We ran r²SCAN+rVV10 with dielectric-dependent hybrid r²SCAN band edges on a cubic CdS (110)/CuInSe2 (110) heterostructure and found that its valence-band offset (CdS minus CuInSe2) is -1.42 eV. Experiment gives the interface of CdS with CuInSe2 (chalcopyrite) a valence band offset of 0.8 eV (in size, XPS). We ran DFT-r2SCAN on orthorhombic YHfCo2Zn (Imm2, No. 44) and found that its nearest-neighbour Co–Co distance is 2.24 Å, its closest Co–Zn contact distance is 2.56 Å, its closest Y–Co contact distance is 2.69 Å and its closest Hf–Co contact distance is 2.70 Å. When monoclinic NaCuPO4 (P21/c, No. 14) is calculated with r²SCAN+U, the Weiss temperature θ_W is -25 K. We ran DFT-r2SCAN on ScAlO3 perovskite and found that its α_V/3 at 100 K is 1.9 ppm/K, its α_V/3 at 200 K is 5.2 ppm/K, its α_V/3 at room temperature is 7.2 ppm/K, its α_V/3 at 400 K is 8.2 ppm/K, its α_V/3 at 500 K is 8.8 ppm/K and its α_V/3 at 700 K is 9.4 ppm/K. In the lab, it shows a linear thermal expansion coefficient of 9 10⁻⁶/K (283 to 1373 K, high-temperature X-ray powder diffraction). We ran r²SCAN+rVV10 on rhombohedral NaLa2PaSe6 (R3, No. 146) and found that its E_above_hull is 84 meV per atom, its E_coh per atom is 5.14 eV/atom, its crystal density is 5.42 g/cm³ and its E_form (SOC) is -1.878 eV/atom. When Al_Ti in monoclinic Hf2TiS6 (C2/m, No. 12) (in the growth regime where the defect forms most readily) is calculated with r²SCAN+rVV10 with HSE06 band edges, the formation energy E_f of the defect with charge +1 for a Fermi level at the top of the valence band is 1.52 eV, the formation energy E_f of the defect with charge 0 for a Fermi level at the top of the valence band is 1.25 eV and the formation energy E_f of the defect with charge -1 for a Fermi level at the top of the valence band is 1.26 eV. When monoclinic CsNaTlBr3 (P21/m, No. 11) is calculated with DFT-HSE06, the computed smallest direct band-gap energy E_g,dir is 4.37 eV, the computed band-gap energy (incl. SOC) is 3.85 eV and the computed smallest direct gap including spin–orbit coupling (SOC) is 3.95 eV. We ran DFT-r2SCAN on CaCu2In (Fm-3m) and found that its crystal density is 6.40 g/cm³, its E_coh per atom is 3.21 eV/atom and its N(E_F) is 0.427 per eV per atom. When tetragonal MnCrN2 (I-42d, No. 122) is calculated with DFT-r2SCAN, the saturation magnetization is 0.52 T and the degree of spin polarisation at the Fermi energy is 79 %. When tetragonal Mg3BeP2O (P4/mmm, No. 123) is calculated with DFT-r2SCAN (remark: doubtful: the gap is so narrow that the bands may be inverted), the electron band mass is 0.39 m0. When ZnCoFe4O8 (F-43m) (at 300 K) is calculated with r²SCAN+U, the cubic anharmonic force as a percentage of the harmonic force at classical thermal displacements is 17, the 4ph percentage of the scattering rate of heat-carrying modes is 5 and the wave-like tunneling share of κ_L in percent is 3. When orthorhombic Ag6Au5In (Immm, No. 71) is calculated with DFT-r2SCAN, the product of resistivity and electron mean free path along the least favourable axis is 12.6 ×10⁻¹⁶ Ω m². We ran DFT-r2SCAN on monoclinic NaHg2AcF8 (P2/m, No. 10) and found that its E_above_hull is 66 meV per atom, its E_coh per atom is 3.81 eV/atom, its crystal density is 7.15 g/cm³ and its E_form (SOC) is -2.747 eV/atom. When N_S in monoclinic Ba2LaAg5S6 (C2/m, No. 12) (on the 4i (0.13, 0, 0.45) site) is calculated with DFT-HSE06, the transition level (+/-) above E_v is 0.47 eV and the transition level (+/-) below E_c is 1.78 eV. When NiRh3Ge4 (Pm) is calculated with DFT-r2SCAN, the closest Ni–Ge contact distance is 2.42 Å and the closest Rh–Ge contact distance is 2.43 Å. When orthorhombic TlPSe2S (Immm, No. 71) is calculated with r²SCAN+rVV10, the sulfur electric field gradient (V_zz) is -19.9 ×10²¹ V/m², the electric field gradient asymmetry η at the sulfur nucleus is 0.68, the size of the S NMR quadrupolar coupling C_Q is 33.4 MHz and the maximum sulfur nuclear quadrupole resonance (NQR) frequency is 17.9 MHz. When rhombohedral AuGaO2 (R-3m, No. 166) is calculated with DFT-r2SCAN, the E_rel (chalcopyrite) is 349 meV per atom. When rhombohedral YNiPd2Ga4 (R-3m, No. 166) is calculated with DFT-r2SCAN, the mean atomic volume is 16.4 A^3/atom. When RuCu3Al4 (P4/mmm) is calculated with HISS, the frequency of the lowest Γ-point optical mode (negative values denote imaginary frequencies) is 96.30 cm^-1. When cubic MoPtPdCu (F-43m, No. 216) (at the lattice parameters of CoPtPdCu) is calculated with DFT-HSE06, the computed bandgap is 0.00 eV. When TaTiGeSi3 (C2) is calculated with PET-OMat-S (machine-learned potential) (remark: without LO-TO splitting), the top zone-centre optical mode is 389 cm^-1. When orthorhombic Fe2OF3 (Imma, No. 74) is calculated with r²SCAN+U, the elastic tensor component C44 is 20.9 GPa, the elastic tensor component C55 is 40.5 GPa and the elastic tensor component C66 is 60.0 GPa. When V_S^{0} in tetragonal Ba4In2Te2S5 (P4/mbm, No. 127) (8k site at (0.34, 0.84, 0.2), S-rich conditions) is calculated with r²SCAN+rVV10, the unrelaxed E_form is 3.48 eV and the Δμ_tot is 0.0 μ_B. When orthorhombic TeSe3O8 (Ama2, No. 40) (uniaxially strained by -1% along [010]) is calculated with HSE06+D3(BJ), the frequency of the lowest Γ-point optical mode (negative values denote imaginary frequencies) is 27.85 cm^-1.